First-principles data

With PBEsol, we obtain for SrY$_{4}$In$_{5}$ (No. 123) (remark: without LO-TO splitting) a highest-frequency Γ mode without LO–TO splitting of 155 cm-1.
With r2SCAN, we obtain for ZrO2 (P42/nmc) (-1% biaxial strain in the (100) plane) (remark: without LO-TO splitting) a highest-frequency Γ mode without LO–TO splitting of 663 cm-1. As measured, unstrained ZrO2 (tetragonal, P42/nmc) has a highest zone-centre phonon of 648 cm⁻¹ (powder, Raman spectroscopy).